{"compound": "MnGa", "space_group": "R3̄m, No. 166", "system": "T = 300 K", "method": "r2SCAN", "remark": "metallic, and in good metals electrons carry most of the heat; the lattice part leaves out scattering by electrons, so may be too high", "lattice thermal conductivity (a) [W/(m K)]": 1.5, "lattice thermal conductivity (b) [W/(m K)]": 1.5, "lattice thermal conductivity (c) [W/(m K)]": 1.7}
{"compound": "Pd5InTe2", "space_group": "I4/mmm", "method": "r2SCAN", "bulk modulus [GPa]": 32}
{"compound": "AgBiOF₂", "space_group": "Cmcm, No. 63", "method": "r2SCAN", "isochoric specific heat at 298 K [J/(g K)]": 0.303}
{"compound": "Y₂CuB₄O₁₀", "space_group": "P2₁/c, No. 14", "method": "r2SCAN", "isochoric specific heat at 298 K [J/(g K)]": 0.561}
{"compound": "KMgBi", "space_group": "P4/nmm", "system": "at 2 GPa", "method": "r2SCAN", "lowest optical phonon at the zone centre (negative if imaginary) [cm⁻¹]": 60.03, "mean lattice thermal conductivity at 300 K [W/(m K)]": 4.623, "lattice thermal conductivity across the c axis at 300 K [W/(m K)]": 5.849, "lattice thermal conductivity along the c axis at 300 K [W/(m K)]": 2.172, "mean lattice thermal conductivity at 300 K with a single isotope of each element [W/(m K)]": 4.702, "experiment": "KMgBi (P4/nmm) at ambient pressure: thermal conductivity = 3.4 W/(m K) (single crystal, in the basal plane, 300 K, steady-state heater and sink), thermal conductivity = 0.929 W/(m K) (single crystal, along c, 300 K, steady-state heater and sink)"}
{"compound": "In0.3125Ga0.6875As/In0.125Al0.3125Ga0.5625As on In0.25Ga0.75As(001)", "method": "HSE06+SOC", "electron barrier from the first layer into the second [eV]": 0.446, "hole barrier from the first layer into the second [eV]": 0.161, "theoretical first layer's gap [eV]": 0.809, "theoretical second layer's gap [eV]": 1.42}
{"compound": "BeCN₂(110)", "space_group": "Cmc2₁, No. 36", "method": "r2SCAN", "surface ionization energy [eV]": 5.91}
{"compound": "BaNiO₂", "space_group": "Cmcm, No. 63", "system": "Cl-for-O substitution, at the chemical potential limit most favorable to the defect", "method": "r²SCAN with HSE06 band edges", "formation energy with Fermi level at valence band top (charge +1) [eV]": 1.31, "formation energy with Fermi level at valence band top (charge 0) [eV]": 2.60, "formation energy with Fermi level at valence band top (charge -1) [eV]": 4.62}
{"compound": "CoPt2Ni4", "space_group": "R3m", "system": "(11-20) surface, 6.5 Å film", "method": "r2SCAN", "mean distance to the nearest neighbour [Å]": 2.437, "distance between the film's outermost nuclei [Å]": 5.375, "shortest distance between two atoms [Å]": 2.308}
{"compound": "DyBi₂O₄Br", "space_group": "P4/mmm, No. 123", "system": "T = 300 K", "method": "r2SCAN", "median speed (heat carriers along the best direction) [km/s]": 1.9, "median lifetime (heat carriers along the best direction) [ps]": 18}
{"compound": "Y₅Ga₂As", "space_group": "I4/mcm, No. 140", "method": "r2SCAN", "density [g/cm³]": 5.45}
{"compound": "RhAl₅", "space_group": "P6̄2m, No. 189", "method": "LDA", "density of states within about 0.2 eV of the Fermi level [states/eV per atom]": 0.547}
{"compound": "Fe2TiSi", "space_group": "Fm-3m", "method": "r2SCAN", "band gap's slope at 300 K (by vibrations at a fixed lattice) [meV/K]": -0.17, "band gap's zero point shift (by vibrations at a fixed lattice) [meV]": -61, "band gap's shift at 300 K (by vibrations at a fixed lattice) [meV]": -88}
{"compound": "Cs₂KAsBr₆", "space_group": "Fm3̄m, No. 225", "method": "HSE06", "theoretical least direct gap [eV]": 3.68, "theoretical band gap with spin-orbit coupling [eV]": 3.61}
{"compound": "MnAl (manganese aluminum)", "space_group": "P4/nmm, No. 129", "method": "r2SCAN", "field gradient Vzz (Mn) [×10²¹ V/m²]": 1.00, "field gradient's asymmetry (Mn)": 0.62, "quadrupole coupling size (Mn) [MHz]": 7.99, "highest NQR line (Mn) [MHz]": 2.25, "field gradient Vzz (Al) [×10²¹ V/m²]": -1.40, "field gradient's asymmetry (Al)": 0.15}
{"compound": "ordered HgS₀.₈₇₅Se₀.₁₂₅", "space_group": "P3m1, No. 156", "method": "Stillinger-Weber (force field)", "lowest optical phonon at the zone centre (negative if imaginary) [cm⁻¹]": 19.66}
{"compound": "amorphous Si90H10 at 2.199 g/cm³", "method": "r²SCAN+rVV10", "remark": "a learned potential made the glass", "Young's modulus [GPa]": 100, "mean coordination": 3.99, "mean bond length [Å]": 2.357, "formation energy [eV/atom]": 0.258, "pressure [GPa]": 0.15}
{"compound": "YbB₁₂ (ytterbium dodecaboride)", "space_group": "Fm3̄m, No. 225", "method": "r2SCAN", "volume [Å³/atom]": 8.0, "experiment": "volume = 7.98 Å³/atom (130 K, diffraction)"}
{"compound": "half-Heusler MnPdTe", "method": "r2SCAN", "net magnetic moment [μB/atom]": 0.00}
{"compound": "PbPtO₂", "space_group": "Imma, No. 74", "method": "r2SCAN", "elastic constant (C44) [GPa]": 32.9, "elastic constant (C55) [GPa]": 61.0, "elastic constant (C66) [GPa]": 3.3}
{"compound": "Rb₂LiCrI₆", "space_group": "P3̄m1, No. 164", "method": "AM05", "net magnetic moment [μB/atom]": 0.30}
{"compound": "Ca₃MoN₄", "space_group": "Pmn2₁, No. 31", "method": "r2SCAN", "lattice thermal conductivity along a at 300 K by the Boltzmann equation in r2SCAN [W/(m K)]": 10.19, "lattice thermal conductivity along b at 300 K by the Boltzmann equation in r2SCAN [W/(m K)]": 7.40, "lattice thermal conductivity along c at 300 K by the Boltzmann equation in r2SCAN [W/(m K)]": 14.14, "free path beyond which half of the heat is carried at 300 K by the Boltzmann equation in r2SCAN [nm]": 50.8, "mean lattice thermal conductivity with one isotope of each element at 300 K by the Boltzmann equation in r2SCAN [W/(m K)]": 10.74, "share of the heat-carrying phonons' scattering that is by four-phonon collisions at 300 K by the Boltzmann equation in r2SCAN [%]": 4.2}
{"compound": "Hf₂GeO₆", "space_group": "P2₁/c, No. 14", "system": "non-spin-polarized", "method": "r2SCAN", "density [g/cm³]": 9.00, "cohesive energy [eV/atom]": 6.85}
{"compound": "Ir₂PdZn₆", "space_group": "P3̄1m, No. 162", "method": "r2SCAN", "permittivity at 633 nm (ε1)": -7.8, "permittivity at 633 nm (ε2)": 12}
{"compound": "SrZnC2O6", "space_group": "R-3", "method": "HSE06+BSE", "binding energy of the lowest direct exciton [eV]": 2.254, "energy of the lowest bright exciton [eV]": 5.907, "refractive index at 589 nm with excitons": 1.757}
{"compound": "BaCuMnS₃", "space_group": "P2₁/m, No. 11", "method": "SOGGA", "remark": "doubtful: it includes the strain energy of another functional's geometry", "formation energy [eV/atom]": -0.99}
{"compound": "ZrMo3N2", "space_group": "Amm2", "method": "mBEEF", "formation energy [eV/atom]": -0.48}
{"compound": "half-Heusler MgCuBi", "space_group": "F-43m", "method": "r2SCAN", "mean linear thermal expansion (1000 K) [ppm/K]": 18.5}
{"compound": "PdCrO₄", "space_group": "I4₁md, No. 109", "method": "r2SCAN", "interband ε2 (3 eV)": 7.7, "interband ε2 (5 eV)": 12}
{"compound": "Fe₀.₂₅Sc₀.₇₅F₃", "space_group": "R3̄c, No. 167", "system": "randomly mixed alloy", "method": "r²SCAN+U", "mixing energy [meV/atom]": 5.4, "interaction parameter [eV per shared site]": 0.115, "net spin moment [μB/atom]": 0.00, "density [g/cm³]": 2.92, "volume above Vegard's law [%]": -1.9}
{"compound": "AuSnBi", "space_group": "R-3m", "method": "r²SCAN+D3(BJ)", "volume [Å³/atom]": 26.8}
{"compound": "SnSb₂Te₄", "space_group": "R3̄m, No. 166", "system": "121Sb nuclear gamma resonance (NGR) spectrum", "method": "r²SCAN+rVV10", "isomer shift against InSb (Sb) [mm/s]": -6.16}